{"formula": "Sb4Se3S3", "sg": "Pmc21", "case": "interstitial H", "xc": "r2SCAN+rVV10 with HSE06 band edges", "transition level above valence band (+1/-1) [eV]": 1.11, "transition level below conduction band (+1/-1) [eV]": 0.38}
{"formula": "YIn₂AlS₆", "sg": "C2/c", "xc": "r2SCAN+rVV10", "mean on site force constant (Y) [N/m]": 122, "mean on site force constant (In) [N/m]": 145, "mean on site force constant (Al) [N/m]": 200, "mean on site force constant (S) [N/m]": 128}
{"formula": "ordered Sn₀.₅Si₂.₅N₄", "sg": "I4̄", "xc": "DFT (PBEsol)", "energy of formation [eV/atom]": -0.89}
{"formula": "Eu₂SnSeTe₂", "sg": "Immm", "xc": "HSE06 hybrid DFT", "theoretical band gap [eV]": 0.91}
{"formula": "HfAu₆Zn₆", "sg": "P6/mmm", "xc": "r2SCAN meta-GGA", "width of hyperbolic range [eV]": 0.00, "mean interband ε2 from 800 to 2500 nm": 57}
{"formula": "PdPtS₂", "sg": "Pmmm", "xc": "LAK", "remark": "doubtful: it includes the strain energy of another functional's geometry", "energy of formation [eV/atom]": -0.61}
{"formula": "Ge₂SiO₆", "sg": "C2/c", "case": "Al at the Si position", "xc": "r2SCAN with HSE06 band edges", "remark": "further charges may be stable", "zero phonon line (electron capture at charge 0) [eV]": 3.53, "relaxation energy (electron capture at charge 0) [eV]": 1.45, "mean phonon energy (electron capture at charge 0) [meV]": 68, "lower bound on the Huang Rhys factor (electron capture at charge 0)": 21.2, "classical barrier to nonradiative capture (electron capture at charge 0) [eV]": 0.75, "emission peak if radiative (electron capture at charge 0) [eV]": 2.08}
{"formula": "Y₃AlN (110)", "sg": "Cmcm", "case": "slab thickness = 13.6 Å", "xc": "vdW-DF3-opt2", "density of states within about 0.4 eV of the Fermi level [states/eV per atom]": 0.825}
{"formula": "tetragonal ZnSiAs₂(100)/tetragonal AlInP₂(001) [zincblende (100)], coincidence cell 4", "xc": "r2SCAN+rVV10", "remark": "not checked against measurements", "valence offset (film less substrate) [eV]": 0.52, "conduction offset (film less substrate) [eV]": 0.05}
{"formula": "monoclinic MgWO₄(111̄)/tetragonal AgInTe₂(001)", "xc": "r2SCAN+rVV10 with HSE06 band edges", "valence offset (film less substrate) [eV]": -2.87, "conduction offset (film less substrate) [eV]": 1.15}
{"formula": "LiAgCaI₄", "sg": "Imma", "xc": "r2SCAN+rVV10", "electrons per atom (filled shells, Ag 4d)": 10, "band centre from the valence band top (filled shells, Ag 4d) [eV]": -2.50, "electrons per atom (filled shells, I 5p)": 5.6, "band centre from the valence band top (filled shells, I 5p) [eV]": -1.67}
{"formula": "beta-InSe", "sg": "P6₃/mmc", "case": "-1% uniaxial deformation along [112̄0]", "xc": "RS-DDH", "theoretical band gap [eV]": 1.35, "expt.": "unstrained InSe (P63/mmc): band gap 1.34 eV (12 K, photoluminescence)"}
{"formula": "delta-Ni₂Al₃", "xc": "PET-OMat-S (machine-learned potential)", "bulk modulus [GPa]": 132}
{"formula": "Ba₂PdCu", "sg": "R3m", "xc": "r2SCAN+rVV10", "mean Bader basin volume (Ba) [Å³]": 46.7, "mean Bader basin volume (Pd) [Å³]": 29.3, "mean Bader basin volume (Cu) [Å³]": 21.9}
{"formula": "In4Al3P5As2", "sg": "R3m", "case": "+3% uniaxial strain along [11-20]", "xc": "HSE06 hybrid DFT", "volume [Å³/atom]": 24.4}
{"formula": "Y₄Ni₃Zn", "sg": "Pmm2", "xc": "r2SCAN meta-GGA", "field gradient Vzz (Zn) [×10²¹ V/m²]": 5.22, "field gradient's asymmetry (Zn)": 0.90, "quadrupole coupling size (Zn) [MHz]": 15.4, "highest NQR line (Zn) [MHz]": 4.14}